First-principles data

At the HSE06 level, MgTi2O4 (P21) shows a sizes of the largest moments within atomic spheres (Ti) of 0.66 μB. At the r2SCAN level, Ir3In7 (Im-3m) shows a nearest neighbours (Ir–In) of 2.77 Å. At the r²SCAN+U shifted to the HSE06 gap level, YbCoGaO4 (R3m) shows a refractive index at 589 nm (across c) of 1.96 and a refractive index at 589 nm (along c) of 2.00. According to r2SCAN, the (101) surface of V20RuSi4C7 (Cmm2) has a surface energy of 2.67 J/m2. According to r2SCAN, CoZr2S4 (Cm) has an elastic constant (C44) of 49.5 GPa, an elastic constant (C55) of 48.2 GPa, an elastic constant (C66) of 23.2 GPa, an elastic constant (C15) of -4.0 GPa, an elastic constant (C25) of 2.4 GPa and an elastic constant (C35) of -16.4 GPa. At the r2SCAN level, Cu3O2(SeO4) (Cmc21) shows a density of 5.18 g/cm³. At the SCAN level, LaCrRh6 (P4/mmm) (remark: doubtful: it includes the strain energy of another functional's geometry) shows an energy of formation of -0.19 eV/atom. According to HSE06+SOC, PtAu2F6 (P21/c) has a undoped Seebeck coefficient with scattering by density of states (900 K) of 125 μV/K. According to r2SCAN, Sr2PtGa4Sn2 (I4/mmm) has a field gradient Vzz (Sr) of -0.59 ×10²¹ V/m², a field gradient's asymmetry (Sr) of 0.00, a quadrupole coupling size (Sr) of 4.38 MHz, a highest NQR line (Sr) of 0.731 MHz, a field gradient Vzz (Ga) of -3.69 ×10²¹ V/m² and a field gradient's asymmetry (Ga) of 0.61. According to r²SCAN+rVV10 and r²SCAN, AgIn3P2Te2 (P-4m2) has an electron Frohlich coupling of 0.094, an electron polaron binding of 2.9 meV, an electron polaron mass of 0.053 m_e, a hole Frohlich coupling of 0.269 and a hole polaron binding of 8.2 meV. At the r2SCAN level, LuInF6 (Fm-3m) shows a net moment of 0.00 μB/atom. According to r²SCAN+rVV10 and r²SCAN, La3AgSnSe7 (P63) has a largest longitudinal e of 0.81 C/m², a largest longitudinal d of 20.4 pC/N, a largest shear d of 24.7 pC/N, a size of hydrostatic d of 0.1 pC/N, a largest longitudinal g of 111 mV m/N and a largest thickness coupling k2 of 4.7 %. At the LDA level, RbTl2NbSe4 (I-42m) (at a pressure of 3 GPa) shows a computed smallest direct gap of 1.717 eV. According to HSE06+SOC, PbSb2Te4 (R-3m) has a undoped conductivity over relaxation time (300 K) of 0.046 ×10¹⁸ per Ω m s, a undoped conductivity over relaxation time (600 K) of 0.49 ×10¹⁸ per Ω m s and a undoped conductivity over relaxation time (900 K) of 1.7 ×10¹⁸ per Ω m s. According to PBEsol, a neutral vacancy on the cadmium sublattice in CaCdPH (P63mc) (32-site supercell, all Δμ = 0 relative to the elemental phases) (remark: doubtful) has a defect formation energy of 3.01 eV. According to r2SCAN, Sc2Pd6Ga (R-3m) has an absorption of a small sphere in water (400 to 700 nm) of 13 μm²/μm³ and an absorption of a small sphere in water (700 to 1350 nm) of 4.9 μm²/μm³. According to HSE06+SOC, electrons as charge carriers in Ga2TeSe4 (I4/m) has a Seebeck coefficient at 300 K (doping 1e+18 per cm³) of -481 μV/K, a Seebeck coefficient at 300 K (doping 1e+19 per cm³) of -289 μV/K, a Seebeck coefficient at 300 K (doping 1e+20 per cm³) of -134 μV/K and a Seebeck coefficient at 300 K (doping 1e+21 per cm³) of -53 μV/K. According to r²SCAN0, NaHoF4 (sodium holmium fluoride) (P-1) (remark: 4f levels left out) has a computed band gap of 10.46 eV. At the HSE06+D3 level, cinnabar-type mercury selenide shows a volume of 27.2 Å³/atom. In experiments on HgSe (F-43m), the volume is 28.07 Å³/atom (diffraction). At the r2SCAN level, Mg3Al4Ge2 (P-62m) shows a field gradient Vzz (Mg) of 0.17 ×10²¹ V/m², a field gradient's asymmetry (Mg) of 0.66, a quadrupole coupling size (Mg) of 0.805 MHz, a highest NQR line (Mg) of 0.225 MHz, a field gradient Vzz (Ge) of -1.45 ×10²¹ V/m² and a field gradient's asymmetry (Ge) of 0.00. According to r2SCAN, Y3Cu4Zn4 (Immm) has a nearest neighbours (Cu–Zn) of 2.51 Å and a nearest neighbours (Y–Cu) of 2.93 Å. At the PBEsol level, MgMnRu2 (R-3m) (+1.5% biaxial strain in the (0001) plane) shows a strain normal to the (0001) plane of -0.943 %. At the r2SCAN level, CsVO2(SO4) (Pbcm) shows a mean electron mass of 4.50 m_e. According to r²SCAN+rVV10, Rb2TbTmTe4 (P2/m) has a mean Bader charge (Rb) of 0.77 e, a mean Bader charge (Tb) of 1.79 e, a mean Bader charge (Tm) of 1.82 e and a mean Bader charge (Te) of -1.29 e.